Computed values

formula	space group	case	expt.	functional	remark	result
post-perovskite MgGeO3	-	+1.5% uniaxial strain parallel to [010]	-	r²SCAN	-	E(ε) − E(0) 2.105 meV/atom; uniaxial stress (tension positive) 4.938 GPa
Ni2La3RaO8	Amm2, #38	-	-	r²SCAN+U	-	electron effective mass for density of states calculations 1.2 m0; conduction-band effective DOS at 300 K 3.1e+19 cm⁻³; energy offset of the next same-spin conduction band 3.15 eV; exchange splitting between the conduction band minima of the two spin channels 1.67 eV; mh 1.4 m0; valence-band density-of-states effective mass 2.5 m0
Ni5Fe2W	I4/mmm, #139	-	-	r²SCAN	-	polycrystalline transverse sound velocity 2.994 km/s; Debye temperature derived from elastic moduli 442.5 K
NaH3N3C3O3Cl	R3m	-0.75% biaxial strain in the (0001) plane	-	r²SCAN	-	unit-cell edge length a 8.000 Å; c-axis lattice parameter 10.14 Å; crystal density 1.663 g/cm^3; average nearest-neighbor distance 1.280 Å; shortest center-to-vertex distance in the N coordination polyhedron 1.028 Å; longest N bond length in the first coordination shell 1.028 Å
Sr3B6O11F2	P21, #4	S at the F position (S_F), lattice site 2a (0.37 0.92 0.39), growth environment most favourable for its incorporation	-	r²SCAN with HSE06 band edges	-	defect formation energy ΔHD,q (q = +3, EF = EV) -2.14 eV; defect formation energy ΔHD,q (q = +2, EF = EV) -1.57 eV; defect formation energy ΔHD,q (q = 0, EF = EV) 1.67 eV; defect formation energy ΔHD,q (q = -1, EF = EV) 4.57 eV
MoTl2NaCl6	R-3m, #166	-	-	r²SCAN+U+rVV10	-	atomic volume 27.1 Å³/atom
CuCo2La2	Immm, #71	-	-	r²SCAN	-	ρλ product along the least favorable axis 30.5 ×10⁻¹⁶ Ω m²
SnAg2Pd3	P2/m, #10	-	-	rev-vdW-DF2	doubtful: it includes the strain energy of another functional's geometry	ΔEf -0.20 eV atom⁻¹
melt-quenched amorphous Ti0.37Ta0.33Nb0.3Ox	-	-	-	r²SCAN+rVV10	a learned potential made the glass	amorphous limit of thermal conductivity (Cahill–Pohl) at 300 K 0.90 W/(m K); Cahill-Pohl lower limit to the thermal conductivity at high T 0.99 W/(m K); longitudinal sound velocity vl 4.71 km/s; transverse sound velocity 2.63 km/s
CoCrAs	P-62m, #189	-	-	r²SCAN	-	interband contribution to ε2 at 3 eV 14; interband contribution to ε2 at 5 eV 8.1
Sn2Ca3Li4N6	C2/m, #12	119Sn Mössbauer effect	-	r²SCAN	-	tin isomer shift referenced to SnO2 or CaSnO3 1.04 mm/s; nuclear quadrupole splitting of Sn -1.67 mm/s; Sn-site Vzz 18.4 ×10²¹ V/m²; Sn-site field-gradient asymmetry parameter 0.78
VAg2TlCl6	P1, #1	-	-	r²SCAN+U+rVV10	-	mh at 11° to [001] 1.1 m0; hole effective mass mh* at 10° to the [1−10] axis 1.8 m0; hole effective mass mh* at 5° to the [11−1] axis 12 m0
Pr2USe5	Pnma	-	-	r²SCAN+rVV10	-	shear modulus G 35.1 GPa; tensile modulus 89.9 GPa; Poisson ratio 0.28; crystal density 7.32 g/cm^3; bulk modulus of elasticity 67.1 GPa; universal anisotropy index A^U 0.13
InAgTeSe	I212121, #24	gap: own, wavelength: 248, period: 100, width: 30, height: 150	-	Meep, on r²SCAN+rVV10	-	extinction ratio of the wire-grid polariser at a wavelength of 248 nm 40.5 dB; pass-axis transmittance of the wire grid at 248 nm 43 %
V5O12	P21/c	-	-	r²SCAN+U	-	energy above the convex hull 28 meV/atom; crystal density 2.97 g/cm^3
6R-CaSi2	R-3m	-	-	r²SCAN	-	VLT (10 nm film) 30 %; width of the hyperbolic region 0.00 eV; average interband ε₂ between 800 and 2500 nm 2.6
Ba3Si6O9N4	P3	-	-	r²SCAN	-	me* 0.46 m0
RbAg3Te2	P-3m1	-	RbAg3Te2 (C2/m): volume = 28.47 Å³/atom (diffraction)	LDA	-	atomic volume 32.2 Å³/atom
Pt5VTi2	P4/mmm, #123	-	-	r²SCAN	-	crystal density 15.43 g/cm^3; energy above the convex hull of competing phases 143 meV/atom; cohesive energy 6.07 eV atom⁻¹; density of states at the Fermi energy 0.73 per eV per atom
Rb2CsSbBr6	P21/c, #14	-	-	r²SCAN+rVV10	-	n(Cs 5p) per atom summed over filled states 6.0; DOS-weighted average of E − E_VBM over occupied Cs 5p states -7.36 eV; n(Rb 4p) per atom summed over filled states 6.0; DOS-weighted average of E − E_VBM over occupied Rb 4p states -9.80 eV; n(Sb 5s) per atom summed over filled states 2.0; DOS-weighted average of E − E_VBM over occupied Sb 5s states -7.32 eV
Rb2CsBO3	Pmmn, #59	-	-	r²SCAN + SOC	-	valence-band spin splitting 0.00 meV; VB spin-splitting coefficient α 0.00 eV Å; spin splitting ΔCB 0.00 meV; coefficient α of the linear-in-k spin splitting in the conduction band 0.00 eV Å
CuBiO2	P21/m, #11	-	-	r²SCAN+U	-	atomic volume 16.2 Å³/atom
C22H36CdN6O10S4	P-1	-	-	r²SCAN+rVV10	-	calculated band gap 2.88 eV
ZrTh3Sr4N8	R-3m, #166	-	-	r²SCAN	-	hole effective mass in the ab plane 0.58 m0; effective mass of holes in the c direction 1.2 m0
Y5As4Te	C2/m, #12	-	-	r²SCAN+rVV10	-	bulk elastic modulus 81 GPa
Ga2Co4TaMg	P4/mmm, #123	+2.25% strain along [110], no Poisson relaxation	-	PBEsol+DMFT	-	calculated band gap 0.00 eV
LaSeF	P63/mmc	(10-11) surface, ending in half a plane of Se over F	-	r²SCAN	-	γ_surf 0.69 J/m^2
Ta3Ca2KO10	P4/mmm, #123	-	-	HSE06	-	calculated minimum direct band gap 4.08 eV; calculated band gap including spin-orbit coupling 3.68 eV; calculated spin-orbit-corrected direct band-gap energy 4.02 eV
Zr2(PO4)3	R-3c	-	-	r²SCAN	-	average Bader volume per Zr atom 10.0 Å3; average Bader volume per P atom 2.8 Å3; average Bader volume per O atom 17.3 Å3
Re3Nb	P42/mmc, #131	-	-	r²SCAN+SOC	-	DOS within ~0.2 eV of EF 0.787 states/eV per atom
MgCr2SnO6	R3	-	-	HSE06	without LO-TO splitting	highest optical phonon frequency at Γ 681 cm-1
AlFeV	I4mm, #107	-	-	r²SCAN	-	average interband ε₂ between 800 and 2500 nm 29